{"compound": "Zr₃SSe₂Te₃", "space_group": "P3m1", "method": "r2SCAN+rVV10", "density of states within about 0.2 eV of the Fermi level [states/eV per atom]": 0.126}
{"compound": "intermetallic Ta₃Mo", "space_group": "Pmma", "system": "neutral missing Ta atom (site 1 of 3), 32-atom supercell, Mo-rich conditions", "method": "SevenNet-0 (machine-learned potential)", "formation energy [eV]": 2.59}
{"compound": "IrGe₂ (iridium germanide)", "space_group": "Pnnm", "method": "HSE06 hybrid DFT", "lowest optical phonon at the zone centre (negative if imaginary) [cm⁻¹]": 66.22}
{"compound": "intermetallic HfCo₄Zn", "space_group": "F-43m", "method": "r2SCAN meta-GGA", "states at the Fermi level [per eV per atom]": 1.11}
{"compound": "intermetallic Fe₃Ni₄Ga", "space_group": "I4/mmm", "method": "r2SCAN meta-GGA", "bulk modulus [GPa]": 187}
{"compound": "SrSi7N10", "space_group": "Pc", "method": "r2SCAN meta-GGA", "elastic constant (C46) [GPa]": -10.0}
{"compound": "zircon-type SmAsO₄", "system": "holes in the valence band", "method": "r2SCAN with spin–orbit coupling", "Seebeck coefficient at 600 K (doping 1e+18 per cm³) [μV/K]": 846, "Seebeck coefficient at 600 K (doping 1e+19 per cm³) [μV/K]": 647, "Seebeck coefficient at 600 K (doping 1e+20 per cm³) [μV/K]": 449, "Seebeck coefficient at 600 K (doping 1e+21 per cm³) [μV/K]": 252}
{"compound": "intermetallic Mg₃PdBi", "space_group": "P2₁/m", "method": "r2SCAN meta-GGA", "electrons per atom (filled shells, Pd 4d)": 9.6, "band centre from the Fermi level (filled shells, Pd 4d) [eV]": -3.33, "electrons per atom (filled shells, Bi 6s)": 1.9, "band centre from the Fermi level (filled shells, Bi 6s) [eV]": -11.15, "electrons per atom (filled shells, Bi 6p)": 4.5, "band centre from the Fermi level (filled shells, Bi 6p) [eV]": -2.67}
{"compound": "Sc₂Pd₂Ge (scandium palladium germanide)", "space_group": "C2/c", "method": "r2SCAN meta-GGA", "interband ε2 (0.5 eV)": 51, "interband ε2 (0.75 eV)": 41, "interband ε2 (1 eV)": 38, "interband ε2 (1.25 eV)": 35, "interband ε2 (1.5 eV)": 27, "interband ε2 (2 eV)": 17}
{"compound": "Sc₆OsTe₂ (scandium osmium telluride)", "space_group": "P-62m", "method": "r2SCAN meta-GGA", "mean Bader basin volume (Sc) [Å³]": 13.7, "mean Bader basin volume (Os) [Å³]": 41.3, "mean Bader basin volume (Te) [Å³]": 38.2}
{"compound": "2H-WS₂", "system": "Tm-for-W substitution", "method": "HSE06 hybrid DFT", "remark": "further charges may be stable; 4f levels left out", "transition level above valence band (0/-1) [eV]": 0.10}
{"compound": "Sr2Cu3O4Cl2", "space_group": "I4/mmm", "system": "(103) surface, ending in Cu over O2Cl, from the bulk band edges", "method": "r2SCAN meta-GGA", "surface electron affinity [eV]": 3.57}
{"compound": "intermetallic Mg₃Ag₂", "space_group": "I4/mmm", "system": "(001) slab", "method": "r2SCAN meta-GGA", "surface energy [J/m2]": 0.78}
{"compound": "Ti5MnRh4", "space_group": "P4/mmm", "method": "r2SCAN+rVV10", "volume [Å³/atom]": 14.2}
{"compound": "P-6m2 MoC(10-10) on Fd-3m ZrW2(111)", "method": "r2SCAN+rVV10", "work of separation [J/m²]": 6.25, "shortest distance across [Å]": 1.98, "contact potential [eV]": 0.61}
{"compound": "NaAg₂AsS₄", "space_group": "I-42m", "method": "r2SCAN meta-GGA", "formation energy [eV/atom]": -0.41}
{"compound": "10H-ZnS", "system": "biaxially strained by +1.5% in the (11-20) plane, cell otherwise fixed", "measured": "unstrained ZnS (phase not stated): electronic permittivity 5.2 (optical dielectric constant); unstrained ZnS (β, F-43m): refractive index 2.4", "method": "DFT (PBEsol)", "lowest optical phonon at the zone centre (negative if imaginary) [cm⁻¹]": 27.35, "mean electronic relative permittivity": 6.099, "long-wavelength refractive index (mean over directions)": 2.470}
{"compound": "intermetallic Sr₃Pd₃Zn", "space_group": "Cmcm", "method": "r2SCAN meta-GGA", "absorption of a small sphere in water (400 to 700 nm) [μm²/μm³]": 31, "absorption of a small sphere in water (700 to 1350 nm) [μm²/μm³]": 8.0}
{"compound": "PuGe₂ (plutonium germanide)", "space_group": "I4₁/amd", "method": "r2SCAN meta-GGA", "plasma frequency [eV]": 2.43, "rms Fermi velocity [×10⁵ m/s]": 2.84, "resistivity times mean free path [×10⁻¹⁶ Ω m²]": 26.3, "lowest plasma frequency [eV]": 1.93, "highest plasma frequency [eV]": 3.20, "resistivity times mean free path along best axis [×10⁻¹⁶ Ω m²]": 16.3}
{"compound": "SrIrO₃ (strontium iridium oxide)", "space_group": "R-3c", "method": "r2SCAN meta-GGA", "quadrupole coupling size (O) [MHz]": 8.23, "highest NQR line (O) [MHz]": 2.46}
{"compound": "SrOs₂O₆ (strontium osmium oxide)", "space_group": "P-31m", "system": "+1.5% isotropic strain within the (0001) plane", "method": "SevenNet-l3i5 (machine-learned potential)", "lowest optical phonon at the zone centre (negative if imaginary) [cm⁻¹]": 99.91}
{"compound": "Na₈Bi₂Se (sodium bismuth selenide)", "space_group": "Immm", "method": "r2SCAN+rVV10", "field gradient Vzz (Bi) [×10²¹ V/m²]": -14.0, "field gradient's asymmetry (Bi)": 0.06, "quadrupole coupling size (Bi) [MHz]": 142, "highest NQR line (Bi) [MHz]": 23.7, "field gradient Vzz (Se) [×10²¹ V/m²]": 6.03, "field gradient's asymmetry (Se)": 0.42}
{"compound": "ScNbMoO₇ (scandium niobium molybdenum oxide)", "space_group": "Cm", "method": "r2SCAN meta-GGA", "net magnetic moment [μB/atom]": 0.00}
{"compound": "B3 MgSe", "measured": "MgSe (Fm-3m): bulk modulus 62.8 GPa (powder, energy-dispersive X-ray diffraction under pressure)", "method": "r2SCAN+rVV10", "bulk modulus [GPa]": 51}